First-principles data

r2SCAN predicts that Ba2Na4K6O7 (P-3m1) has an E_f of -1.52 eV/atom. PBEsol gives wurtzite BeO (P63mc) an elastic constant C33 of 476.3 GPa, an elastic constant C44 of 137.0 GPa, a Poisson's ratio (Hill) of 0.215, an aggregate compressional wave velocity VP of 11.86 km s⁻¹, a vt (polycrystal) of 7.146 km s⁻¹ and a θD from the mean sound velocity of 1237 K. When BeO (P63mc) is measured, the C33 is 494 GPa (bromellite), the C44 is 153 GPa (bromellite, 298 K), the Poisson's ratio is 0.26 (ceramic), the longitudinal speed of sound is 11910 m/s (porosity 0.006), the transverse speed of sound is 7.411 km/s (wurtzite, 298 K, Hill average from single-crystal constants, ultrasonic pulse) and the Debye temperature is 1173 K (approximate). r²SCAN+rVV10 predicts that Pt6PdUTh2 (I4/mmm) has an E_f of -1.10 eV/atom. r²SCAN+rVV10 predicts that BaCaGe (Pnma) has a magnetic moment of 0.00 μ_B/atom. r2SCAN predicts that RhThGe (P-62m) has an E_f of -0.99 eV/atom. r²SCAN+rVV10 gives AuCoSe2Br4 (C2) an E_f of -0.27 eV/atom. PBEsol predicts that WV (Pm-3m) has a D_calc of 13.74 g/cc, an average nearest-neighbor distance ⟨dNN⟩ of 2.641 Å, an average distance between V and its 8 nearest neighbours of 2.641 Å and an average distance between W and its 8 nearest neighbours of 2.641 Å. MACE-MPA-0 (machine-learned potential) predicts that the (010) surface of Zr2PtNi (P21/m) (6.3 Å film) has an E_surf of 1.70 J/m2. r²SCAN+U gives Mn4LiO8 (P2/m) a maximum on-site magnetic moment of 3.28 μ_B, a magnetisation μ0M of 1.19 T and a magnetic energy difference ΔE = E_other − EFM (lowest-energy other order) of 8 meV per magnetic atom. PBEsol predicts that Zn2CaP2 (P-3m1) has a hole effective mass mh* harmonically averaged over directions of 0.216 m₀. vdW-DF3-opt2 gives geikielite (TiMgO3) (R-3) a magnetic moment of 0.00 μ_B/atom. PBEsol predicts that gamma AlTi (uniaxial strain ε = +2% along [110]) has a V/N of 15.9 A^3/atom. r2SCAN gives AuSr2P (Fm-3m) a magnetic moment of 0.00 μ_B/atom. EAM (force field) predicts that Mo3Al (Pm-3m) has a lowest optical-branch frequency at the BZ center (negative for an imaginary mode) of 136.2 cm⁻¹. PBEsol+D3 gives B3 AlP (under 8 GPa pressure) an electron band mass of 0.30 m₀. a test of r²SCAN's magnetic order (no splitting calculated) gives MnRbBr3 (P6_3/mmc) an average altermagnetic spin splitting (HSE06) of 0.000 eV. r2SCAN gives Mg2SrSi2 (I4/mmm) a D_calc of 2.83 g/cc, an energy relative to competing phases of -5 meV atom⁻¹, an E_coh per atom of 3.29 eV/atom and a total DOS at the Fermi energy of 0.22 per eV per atom. r²SCAN+U predicts that NbYO4 (Cmcm) has a D_calc of 4.19 g/cc and an energy relative to competing phases of 183 meV atom⁻¹. Experiment gives NbYO4 (β-fergusonite, C2/c) a density of 5.57 g/cm³ (calculated from cell). PET-OMat-S (machine-learned potential) predicts that PbMn (P2_13) has a V/N of 21.4 A^3/atom. PBE gives MoC2 (P6/mmm) (cell parameters taken from MoB2) a density of states N(E) averaged over approximately EF ± 0.2 eV of 0.704 states/eV per atom and an avg. Fermi velocity vF of 5.814 10⁵ m/s. r2SCAN predicts that Bi2Mg2Ca (P-3m1) has an E_f of -0.71 eV/atom. r²SCAN+U predicts that Sc2Mn4Ca3O11 (Cm) (remark: the magnetic order is undecided) has a maximum on-site magnetic moment of 4.17 μ_B, a magnetisation μ0M of 0.10 T and a magnetic energy difference ΔE = E_other − EFM (lowest-energy other order) of -12 meV per magnetic atom. PBE predicts that AuCsI2 (I4/mcm) has a D_calc of 4.80 g/cc, an energy relative to competing phases of -12 meV atom⁻¹ and an E_coh per atom of 2.46 eV/atom. r2SCAN predicts that NiO (P63/mmc) has an E_f of -1.10 eV/atom. Experiment gives NiO (Fm-3m) a formation enthalpy of -239.7 kJ/mol (298 K, Kubaschewski thermochemical tables). PBEsol gives Pd2CaSi2 (I4/mmm) a lowest optical-branch frequency at the BZ center (negative for an imaginary mode) of 115.2 cm⁻¹. GLLB-SC predicts that SnSi4Ge5 (I-4) (+1% uniaxial strain along [001], other dimensions held) has a computed energy band gap of 0.90 eV. LDA gives SnPd2Gd (Fm-3m) (compare: structure) a volume in the local-density approximation of 18.49 A^3/atom, a LDA formation energy of -0.858 eV/atom and a maximum local magnetic moment (LDA) of 6.93 μ_B. DD-r²SCANH with spin-orbit coupling predicts that NbCsB2O6 (Cm) has a computed energy band gap of 6.44 eV. DD-r²SCANH with spin-orbit coupling gives monoclinic NbLaO4 a difference between the lowest direct and fundamental band gaps (E_dir − Eg) in DD-r2SCANH of 0.08 eV. PBEsol predicts that MoHfCO (P3m1) has a density of states N(E) averaged over approximately EF ± 0.2 eV of 0.377 states/eV per atom, an avg. Fermi velocity vF of 2.402 10⁵ m/s, a Voigt–Reuss–Hill shear modulus of 127.3 GPa, a VRH-averaged elastic modulus E of 329.2 GPa, an elastic constant C11 of 445.7 GPa and an elastic constant C12 of 182.9 GPa. r2SCAN predicts that OsMnSr2O6 (C2/m) has a magnetic moment of 0.10 μ_B/atom. PBE force theorem, mean field gives schreibersite (Fe3P) (transition: Curie) a Curie point from molecular-field theory with force-theorem exchange constants of 1323 K.